Calculated properties

1. Pd₃PtAl₈ (space group Pm-3m, #221): PET-OMAD-S (machine-learned potential) mean linear expansion coefficient α at 300 K 7.007 ppm/°C, thermodynamic Grüneisen parameter γ_th at 300 K 1.181, constant-pressure heat capacity at 300 K 274.6 J/(mol K), S_298.15 336.7 J/(mol K)
2. In₂S₃ (indium sulfide) (space group C2/m, #12): r²SCAN lowest optical-branch frequency at the BZ center (negative for an imaginary mode) 42.84 cm^-1, mean linear expansion coefficient α at 300 K 15.84 ppm/°C, thermodynamic Grüneisen parameter γ_th at 300 K 1.394, constant-pressure heat capacity at 300 K 118.00 J/(mol K), S_298.15 165.35 J/(mol K); vs observed: In2S3 (I41/amd): heat capacity 118 J/(mol K) (298.15 K, evaluated compilation), standard entropy 163.6 J/(mol K) (298.15 K, evaluated compilation); In2S3 (tetragonal beta, ordered-vacancy defect spinel, I41/amd): linear thermal expansion coefficient 11.7 10⁻⁶/K (in the basal plane, 309 to 704 K, temperature-dependent synchrotron powder XRD)
3. B2 RhGa (space group Pm-3m): r²SCAN energy above the convex hull 0.0 meV/atom, cohesive energy (E_coh) 4.87 eV per atom, DOS at E_F 0.30 per eV per atom, Sommerfeld parameter γ from the bare DOS at E_F 1.40 mJ/(mol K²), mass density 10.59 g/cc
4. CuAl (space group P4/nmm, #129): r²SCAN energy above the convex hull 93 meV/atom, cohesive energy (E_coh) 3.89 eV per atom, DOS at E_F 0.22 per eV per atom, Sommerfeld parameter γ from the bare DOS at E_F 1.04 mJ/(mol K²), mass density 5.67 g/cc; vs observed: CuAl (η, C2/m): density 5.31 g/cm³
5. Ba₂NiSb₂ (space group C2/m, #12): r2SCAN+rVV10 energy above the convex hull 89 meV/atom, cohesive energy (E_coh) 3.89 eV per atom, DOS at E_F 0.60 per eV per atom, Sommerfeld parameter γ from the bare DOS at E_F 7.15 mJ/(mol K²), mass density 5.95 g/cc, ΔH_f (incl. SOC) -0.905 eV per atom
6. LaIrP (space group I41md): r²SCAN entropy of lattice vibrations at 50 K 16.5 J/(mol K), entropy of lattice vibrations at 100 K 45.0 J/(mol K), entropy of lattice vibrations at 200 K 86.1 J/(mol K), entropy of lattice vibrations at 298 K 113.7 J/(mol K), entropy of lattice vibrations at 600 K 164.1 J/(mol K), entropy of lattice vibrations at 1000 K 202.2 J/(mol K)
7. LiSr₂(CN₂)I₃ (space group Fd-3m, #227): r²SCAN entropy of lattice vibrations at 50 K 56.7 J/(mol K), entropy of lattice vibrations at 100 K 135.0 J/(mol K), entropy of lattice vibrations at 200 K 245.7 J/(mol K), entropy of lattice vibrations at 298 K 318.6 J/(mol K), entropy of lattice vibrations at 600 K 459.0 J/(mol K), entropy of lattice vibrations at 1000 K 567.0 J/(mol K)
8. K₃NaNi₂Cl₉ (space group P-3m1, #164): r2SCAN+U energy above the convex hull 79 meV/atom, DOS at E_F 0.23 per eV per atom, Sommerfeld parameter γ from the bare DOS at E_F 8.0 mJ/(mol K²), mass density 2.65 g/cc
9. PbF2 (space group Fm-3m): PET-OMAD-S (machine-learned potential) mean linear expansion coefficient α at 300 K 34.46 ppm/°C, thermodynamic Grüneisen parameter γ_th at 300 K 3.116, constant-pressure heat capacity at 300 K 78.06 J/(mol K), S_298.15 114.39 J/(mol K); vs observed: linear thermal expansion coefficient 29 10⁻⁶/K (cubic, single crystal), Grüneisen parameter 2.08 (fluorite, thermal expansion data), heat capacity 74.27 J/(mol K) (beta, 298.15 K), standard entropy 114.4 J/(mol K) (beta, 298.15 K)
10. La₂CuInS₅ (space group Cmc2₁, #36): r²SCAN isochoric molar heat capacity at 50 K 63.9 J/(mol K), isochoric molar heat capacity at 100 K 136.8 J/(mol K), isochoric molar heat capacity at 200 K 193.5 J/(mol K), isochoric molar heat capacity at 298 K 209.7 J/(mol K), isochoric molar heat capacity at 600 K 220.5 J/(mol K), isochoric molar heat capacity at 1000 K 223.2 J/(mol K)
11. Ag4TeSe (space group Amm2): r²SCAN energy above the convex hull 30 meV/atom, cohesive energy (E_coh) 2.80 eV per atom, DOS at E_F 0.012 per eV per atom, Sommerfeld parameter γ from the bare DOS at E_F 0.18 mJ/(mol K²), mass density 7.75 g/cc, ΔH_f (incl. SOC) -0.083 eV per atom
12. Co₇Ni₂Cu (space group P3m1, #156): PBEsol+DMFT Sommerfeld coefficient γ 141.8 mJ/(mol K²)
13. TiAuAl (space group P-62m, #189): PBEsol+DMFT Sommerfeld coefficient γ 11.052 mJ/(mol K²)
14. FeRu₂Ir₉ (space group P4/mmm, #123): r²SCAN energy above the convex hull 1 meV/atom, cohesive energy (E_coh) 6.85 eV per atom, DOS at E_F 0.75 per eV per atom, Sommerfeld parameter γ from the bare DOS at E_F 21.1 mJ/(mol K²), mass density 19.72 g/cc, ΔH_f (incl. SOC) -0.072 eV per atom
15. Rb₂Ge₂S₅ (space group C2/c, #15): r2SCAN+rVV10 entropy of lattice vibrations at 50 K 56.7 J/(mol K), entropy of lattice vibrations at 100 K 132.3 J/(mol K), entropy of lattice vibrations at 200 K 244.8 J/(mol K), entropy of lattice vibrations at 298 K 322.2 J/(mol K), entropy of lattice vibrations at 600 K 471.6 J/(mol K), entropy of lattice vibrations at 1000 K 584.1 J/(mol K)
16. AuV₂S₄ (space group Imm2, #44): r²SCAN isochoric molar heat capacity at 50 K 29.4 J/(mol K), isochoric molar heat capacity at 100 K 70.7 J/(mol K), isochoric molar heat capacity at 200 K 127.4 J/(mol K), isochoric molar heat capacity at 298 K 149.8 J/(mol K), isochoric molar heat capacity at 600 K 168.0 J/(mol K), isochoric molar heat capacity at 1000 K 172.2 J/(mol K)
17. Y2Pt2Sn (space group Cmmm): r²SCAN energy above the convex hull 72 meV/atom, cohesive energy (E_coh) 5.75 eV per atom, DOS at E_F 0.50 per eV per atom, Sommerfeld parameter γ from the bare DOS at E_F 5.85 mJ/(mol K²), mass density 10.13 g/cc, ΔH_f (incl. SOC) -1.155 eV per atom
18. NaLi₃GeO₄ (space group I4₁/a, #88): r²SCAN isochoric molar heat capacity at 50 K 20.7 J/(mol K), isochoric molar heat capacity at 100 K 63.0 J/(mol K), isochoric molar heat capacity at 200 K 128.7 J/(mol K), isochoric molar heat capacity at 298 K 165.6 J/(mol K), isochoric molar heat capacity at 600 K 205.2 J/(mol K), isochoric molar heat capacity at 1000 K 216.9 J/(mol K)
19. ZnSbF7 (space group Imma): r²SCAN entropy of lattice vibrations at 50 K 35.1 J/(mol K), entropy of lattice vibrations at 100 K 86.4 J/(mol K), entropy of lattice vibrations at 200 K 175.5 J/(mol K), entropy of lattice vibrations at 298 K 243.0 J/(mol K), entropy of lattice vibrations at 600 K 383.4 J/(mol K), entropy of lattice vibrations at 1000 K 494.1 J/(mol K)
20. VSn₂Se₆ (space group C2/m, #12), +2% uniaxial strain along [010]: PBEsol+DMFT Sommerfeld coefficient γ 32.796 mJ/(mol K²)
21. Ga5As3S3 (space group Pmm2): r²SCAN isochoric molar heat capacity at 50 K 69 J/(mol K), isochoric molar heat capacity at 100 K 150 J/(mol K), isochoric molar heat capacity at 200 K 226 J/(mol K), isochoric molar heat capacity at 298 K 250 J/(mol K), isochoric molar heat capacity at 600 K 268 J/(mol K), isochoric molar heat capacity at 1000 K 272 J/(mol K)
22. HfPt₂Ag (space group I4/mmm, #139): r²SCAN energy above the convex hull 62 meV/atom, cohesive energy (E_coh) 5.97 eV per atom, DOS at E_F 0.32 per eV per atom, Sommerfeld parameter γ from the bare DOS at E_F 3.00 mJ/(mol K²), mass density 16.95 g/cc, ΔH_f (incl. SOC) -0.800 eV per atom
23. MgFe₂AsO₄ (space group C2/c, #15): r2SCAN+U energy above the convex hull 409 meV/atom, DOS at E_F 0.017 per eV per atom, Sommerfeld parameter γ from the bare DOS at E_F 0.32 mJ/(mol K²), mass density 5.08 g/cc
24. BaRhIn₅ (space group P4/mmm, #123): r²SCAN energy above the convex hull 107 meV/atom, cohesive energy (E_coh) 3.20 eV per atom, DOS at E_F 0.32 per eV per atom, Sommerfeld parameter γ from the bare DOS at E_F 5.25 mJ/(mol K²), mass density 7.45 g/cc